DFT results

compound & symmetry & system & functional & remark & calculated electronic band gap [eV] & experiment \\
\hline
SnCl3F & C2221 & - & r²SCAN+rVV10 & - & 3.65 & - \\
HfVGe2 & P4/mmm & - & GGA-PBEsol & not the ground state & 0.00 & - \\
PbSn3Te4 & Pm-3m & - & r²SCAN+rVV10 & - & 0.09 & - \\
RuAs2O6 & P-31m & - & r²SCAN & - & 0.73 & - \\
Hf4As2Te3 & R3m & - & r²SCAN+rVV10 & - & 0.00 & - \\
Cs2TiOF4 & P4/nmm & - & HSE & - & 6.06 & - \\
GaBP2O8 & P-4 & 1 + 1 superlattice & HSE06@PBE & - & 7.45 & - \\
Hf3SeS5 & P31m & - & HSE & - & 1.50 & Hf3SeS5 (alloy, P-3m1): band gap 1.73 eV (300 K, optical absorption edge) \\
LiCa3Sn2 & Pmc21 & - & GGA-PBE & - & 0.00 & - \\
BaAgBS3 & P-6 & - & HSE & - & 3.18 & - \\
LiCeNi4As4 & Pmma & - & r²SCAN & - & 0.00 & - \\
CsAu3Te2 & P-3m1 & - & r²SCAN & - & 2.35 & - \\
Pb2ThGe2O8 & R-3m & - & r²SCAN+rVV10 & - & 3.69 & - \\
wurtzite MgSe & P63mc & - & GW (G0W0@PBEsol) & - & 4.10 & MgSe (zinc blende, F-43m): band gap 4.05 eV (300 K) \\
K2BeZnP2 & P-6m2 & - & HSE & - & 1.37 & - \\
LiNiO2 & C2/m & - & r²SCANh & - & 0.79 & LiNiO2 (R-3m): band gap 0.4 eV (powder) \\
ordered InGa0.5Al0.5O3 & Cm & - & B3LYP & - & 3.36 & - \\
Li3As & Fm-3m & - & GW (G0W0@PBE) & - & 1.91 & - \\
Ba2(BH4)As & R3m & - & DD-RSH-CAM with spin-orbit coupling & - & 2.08 & - \\
InSnF3 & P-1 & - & HSE & - & 2.64 & - \\
Li4BN2(N3) & Cmmm & - & HSE & - & 3.42 & - \\
MoTiN2 & P-6m2 & - & GGA-PBE & - & 0.00 & - \\
Cu3TaSe4 & P-43m & - & HSE & - & 2.51 & band gap 2.36 eV (powder, optical measurement) \\
TaWSe4 & P-3m1 & +1.6% uniaxial strain along [1-100] & LDA & - & 0.00 & - \\